Simulation summary

C3H10Cl2N2Pd (Pbcm) by r2SCAN+rVV10 => calculated VBM–CBM gap 1.82 eV
GeV2S4 (C2/m) by r2SCAN => bulk modulus 61 GPa
Au5Ta (P4/mmm, #123) by HSEsol+SOC => density of states N(E) averaged over approximately EF ± 0.2 eV 0.357 states/eV per atom
Si2ON2 (Cmc21, #36) by r2SCAN => orientation-averaged linear expansion coefficient α(300 K) 1.1 ppm/°C, mean CLTE, 300 K to 1000 K 2.6 ppm/°C, coefficient of thermal expansion at 300 K in the full quasiharmonic approximation 1.1 ppm/°C, average Gruneisen parameter at 300 K 0.25, thermal pressure coefficient γV at 300 K 0.47 MPa/K, relative volume increase due to zero-point motion 0.72 % of volume [experiment: linear thermal expansion coefficient 4.3 10⁻⁶/K (ceramic, 298 to 1273 K)]
VNiO3 (P-1, #2) by r2SCAN+U => specific heat at constant volume at 298 K 0.591 kJ/(kg K)
FeVP2O8F2 (P-1, #2) by r2SCAN+U => stiffness coefficient c44 57.9 GPa, stiffness coefficient c55 68.5 GPa, stiffness coefficient c66 57.7 GPa, stiffness coefficient c14 21.2 GPa, stiffness coefficient c15 22.9 GPa, stiffness coefficient c16 48.1 GPa
Li2S(110)/cubic GaN(110) interface by r2SCAN+rVV10 => separation work 0.924 J/m^2, shortest distance across the interface 2.02 angstrom, dipole-induced potential shift at the interface -0.676 eV
bixbyite-type Ni2O3 by r2SCAN+U => bulk modulus 187 GPa
TmHoCs2Se4 (P2/m, #10) by r2SCAN+rVV10 (remark: 4f levels left out) => E above hull 1 meV per atom, ρ 6.09 g/cm3
melt-quenched amorphous 71.8TiO2–16Ta2O5–12.2Bi2O3 (mol%) by r2SCAN+rVV10 (remark: a learned potential made the glass; this method failed its lab check; its conductivities tend to be low) => κ at 300 K in the Allen-Feldman model 0.814 W/m·K, thermal diffusivity a (T = 300 K) 0.342 mm²/s
InSbS4 (Imma, #74) by r2SCAN => principal EFG component Vzz at the In site 4.50 ×10²¹ V/m², asymmetry parameter η of the In EFG tensor 0.53, size of the In NMR quadrupolar coupling CQ 83.9 MHz, highest In NQR frequency 13.7 MHz, principal EFG component Vzz at the Sb site -8.29 ×10²¹ V/m², asymmetry parameter η of the Sb EFG tensor 0.08
AuCrTi2 (P4/mmm, #123) by r2SCAN => average QTAIM atomic volume of Ti 10.9 Å³, average QTAIM atomic volume of Cr 16.7 Å³, average QTAIM atomic volume of Au 23.1 Å³
Ti2AlN (P63/mmc) by HSE12s => density of states N(E) averaged over approximately EF ± 0.2 eV 0.368 states/eV per atom
Sn2MnTl3Se6 (C2/m, #12) by r2SCAN+rVV10 => magnetic moment 0.00 μB/atom
Sr2In2O5(100)/tetragonal GeO2(110) interface by r2SCAN+rVV10 => shortest distance across the interface 1.80 angstrom
Al3CuCa3 (C2/m, #12) by r2SCAN => calculated VBM–CBM gap 0.00 eV
C6H6LiNO4 (P21/c, #14) by HSE06 => calculated VBM–CBM gap 3.82 eV
Ga0.6875In0.3125As–GaSb0.125As0.875 heterointerface, pseudomorphic on GaAs(001) by HSE06 + spin-orbit coupling => CBO (second layer − the first layer) 0.254 eV, VBO (first layer − the second layer) -0.0757 eV, calculated energy gap of the first layer 0.878 eV, calculated energy gap of the second layer 1.06 eV
FeSbS (P21/c, #14) by r2SCAN => mean Bader effective charge QB of Fe 0.36 e, mean Bader effective charge QB of Sb 0.38 e, mean Bader effective charge QB of S -0.74 e
Al2Ga5SbAs6 (R3m, #160), [11-20] axis strained uniaxially by +3% by MACE-MPA-0 (machine-learned potential) => minimum optical phonon frequency ω_min at the Γ point (imaginary modes negative) 28.90 cm-1
Sc2O3 (C2/m, #12) by r2SCAN (remark: without LO-TO splitting) => top zone-centre optical mode 677 cm-1 [experiment: Sc2O3 (Ia-3): highest zone-centre phonon 669 cm⁻¹ (powder, Raman)]
Zn3Cd3S4Te2 (P3m1, #156), Cl atom occupying a Te lattice site (site 2 of 2), on 1 of 8 sublattice sites by rMS-RPBEl (remark: doubtful: it includes the strain energy of another functional's geometry) => substitutional energy 0.66 eV
PtTa2Ti (P42/mmc, #131) by r2SCAN => product of resistivity and electron mean free path along the least favourable axis 21.7 ×10⁻¹⁶ Ω m²
C12H8CdI2N4O (P21) by r2SCAN + spin-orbit coupling => hole-band spin splitting 62 meV, CB spin splitting 0.00 meV